Task: estimate the PET-OMAD-S (machine-learned potential) result for Cu3Au-type AuAg3 (remark: without LO-TO splitting).
Answer: top zone-centre optical mode 169 cm⁻¹

Task: estimate the optB88-vdW result for tetragonal NbRh in P4/mmm, tetragonal.
Answer: atomic volume 16 Å³ per atom
Measurements on it find a volume of 15.38 Å³/atom (diffraction).

Task: estimate the PET-OMat-S (machine-learned potential) result for trigonal Co3Pd in P-3m1, trigonal.
Answer: G_H 77.35 GPa, polycrystalline Young's modulus (Hill) 202.5 GPa, C11 299.9 GPa, C12 136.3 GPa, C13 103.8 GPa and C33 302.7 GPa

Q: What does DFT (r2SCAN) give for orthorhombic GaS in Pnnm, orthorhombic?
A: The atomic volume is 23 Å³ per atom.
Measurements on GaS (P63/mmc) find a volume of 21.57 Å³/atom (diffraction).

Task: estimate the GW (G0W0@r2SCAN) result for orthorhombic ScSBr in Pmmn, orthorhombic.
Answer: calculated bandgap 3.9 eV

Task: estimate the r2SCAN+rVV10 result for rhombohedral LiSc(SO4)2 in R3, rhombohedral.
Answer: static dielectric constant ε_0 8

Task: estimate the DFT-PBE result for monoclinic Zr5SnBi2 in C2/c, monoclinic.
Answer: crystallographic density D_x 8.74 g/cm3, energy relative to competing phases 10 meV/atom, cohesive energy 5.32 eV atom⁻¹ and N(E_F) 0.75 per eV per atom

Task: estimate the DFT (r2SCAN) result for Ni4CdP3 in Imm2.
Answer: calculated bandgap 0.0 eV

Q: What does r2SCAN+D4 give for orthorhombic Ge2Se3Cl2 in Imm2, orthorhombic?
A: The calculated smallest direct gap is 1.37 eV.

Q: What does DFT (r2SCAN) give for tetragonal Na2HgO2 in I4/mmm, tetragonal?
A: The atomic volume is 15 Å³ per atom.
When Na2HgO2 (I4/mmm) is measured, the volume is 15.49 Å³/atom (diffraction).

Q: What does HSE06+D3(BJ) give for the trigonal ordered Zn0.5Hg0.5S0.5Te0.5(11-20) surface in P3m1, trigonal (thickness t = 4.3 Å)?
A: The calculated minimum direct band gap is 2.931 eV.

Task: estimate the r2SCAN+rVV10 result for rhombohedral Al(OH)3 in R-3c, rhombohedral.
Answer: crystallographic density D_x 2.54 g/cm3 and cohesive energy 4.60 eV atom⁻¹
Measurements on Al(OH)3 (P21/c) find a cohesive energy of 716.42 kcal/mol (enthalpy of atomisation at 298.15 K). Measurements on Al(OH)3 (phase not stated) find a density of 2420 kg/m³ (298 K).

Task: estimate the r2SCAN+U result for orthorhombic RbCoF4 in Aem2, orthorhombic.
Answer: largest local moment 3.08 μ_B, magnetization 0.00 T and lowest energy among non-FM spin configurations, referenced to FM -111.1 meV per magnetic atom

Q: What does HSE06@PBE give for rhombohedral NaInSe2 in R-3m, rhombohedral (-3.6% equibiaxial strain in (0001), other strain components zero)?
A: The calculated minimum direct band gap is 2.105 eV.

Q: What does r2SCAN+U give for tetragonal Cs2MoF6 in I4/mmm, tetragonal?
A: The calculated smallest direct gap is 2.03 eV.

Task: estimate the DFT (r2SCAN) result for cubic Ta3HfC4 in Pm-3m, cubic.
Answer: D(E) averaged from about 0.2 eV below to about 0.2 eV above E_F 0.268 states/eV per atom, G_H 238.5 GPa, polycrystalline Young's modulus (Hill) 572.0 GPa, C11 719.7 GPa, C12 115.7 GPa and C44 203.5 GPa

Task: estimate the DFT-PBE result for anti-Ruddlesden-Popper Ba4Sb2O in I4/mmm.
Answer: crystallographic density D_x 5.22 g/cm3, energy relative to competing phases 6 meV/atom and cohesive energy 3.83 eV atom⁻¹

Q: What does a learned potential, quasi-harmonic to first order, on a structure that the potential relaxed and DFT didn't give for tetragonal SrNi2As2 in I4/mmm, tetragonal?
A: The average linear thermal expansion coefficient at 300 K (machine-learning potential) is 21.4 10⁻⁶/K, the MLIP-predicted mode-averaged Gruneisen parameter at T = 300 K is 1.96, the α_V K_T (300 K, ML potential) is 4.42 MPa/K, the a-axis CTE at 300 K (MLIP) is 17.9 10⁻⁶/K, the α_b (300 K, MLIP) is 17.9 10⁻⁶/K and the α_c (300 K, MLIP) is 28.3 10⁻⁶/K.

Task: estimate the DFT (r2SCAN) result for Mn2Co3NiSi2 in R3m.
Answer: crystallographic density D_x 7.48 g/cm3, energy relative to competing phases -1 meV/atom, cohesive energy 4.82 eV atom⁻¹ and N(E_F) 0.19 per eV per atom

Task: estimate the a test of r2SCAN+rVV10's magnetic order (no splitting calculated) result for Co2TeO6 in P42/mnm.
Answer: HSE06 mean altermagnetic band splitting 0.000 eV

Task: estimate the DFT (r2SCAN) result for monoclinic ordered Cs0.5K0.5ScO2 in Pm, monoclinic.
Answer: ΔH_f -2.9 eV atom⁻¹

Task: estimate the revTPSS result for In2AlN2Sb in I-4m2.
Answer: D(E) averaged from about 0.2 eV below to about 0.2 eV above E_F 0.310 states/eV per atom

Task: estimate the rev-vdW-DF2 result for hcp Zn (+3.6% uniaxial strain parallel to [11-20]) (remark: doubtful).
Answer: strain energy 3.922 meV/atom

Q: What does PBE0 give for Li2CuSb in F-43m (-2% uniaxial strain along [111])?
A: The calculated minimum direct band gap is 2.240 eV.

Q: What does DFT-PBEsol give for cubic TiGa in Pm-3m, cubic?
A: The D(E) averaged from about 0.2 eV below to about 0.2 eV above E_F is 1.356 states/eV per atom, the mean Fermi velocity ⟨v_F⟩ is 2.621 10⁵ m/s, the isotropically averaged Drude plasma energy is 4.807 eV and the direction-averaged ρλ is 7.546 10⁻¹⁶ Ω m².

Task: estimate the DFT (r2SCAN) result for Li2AuO2 in C2/m.
Answer: crystallographic density D_x 7.09 g/cm3, energy relative to competing phases 61 meV/atom and cohesive energy 3.79 eV atom⁻¹

Task: estimate the DFT-PBEsol result for cubic ordered LiMg0.5Zn0.5 in F-43m, cubic.
Answer: electrical resistivity of a square nanowire 8 nm wide at 300 K 20.0 uOhm cm and electron–phonon resistivity ρ_e-ph at 300 K times mass density 22.9 μΩ cm g/cm³

Task: estimate the r2SCAN+D4 result for As2SeS2 in Pna21.
Answer: calculated smallest direct gap 2.17 eV

Task: estimate the DFT-PBE result for TiWTaAl in F-43m (on the lattice of TiWMoAl) (remark: without LO-TO splitting).
Answer: top zone-centre optical mode 334 cm⁻¹

Q: What does DFT (r2SCAN) give for cubic ZrW2 in Fd-3m, cubic?
A: The modulus of rigidity is 93 GPa and the Young's modulus is 245 GPa.

Task: estimate the DFT (r2SCAN) result for hexagonal ZrTaC2 in P-6m2, hexagonal.
Answer: D(E) averaged from about 0.2 eV below to about 0.2 eV above E_F 0.527 states/eV per atom, mean Fermi velocity ⟨v_F⟩ 4.216 10⁵ m/s, isotropically averaged Drude plasma energy 5.260 eV, Drude ħω_p (ab-plane component) 4.841 eV, intraband plasma energy for polarisation parallel to the c axis 6.012 eV and direction-averaged ρλ 9.248 10⁻¹⁶ Ω m²

Q: What does DFT-PBE give for Sc6NiSnTe in P-6?
A: The ΔH_f is -0.6 eV atom⁻¹.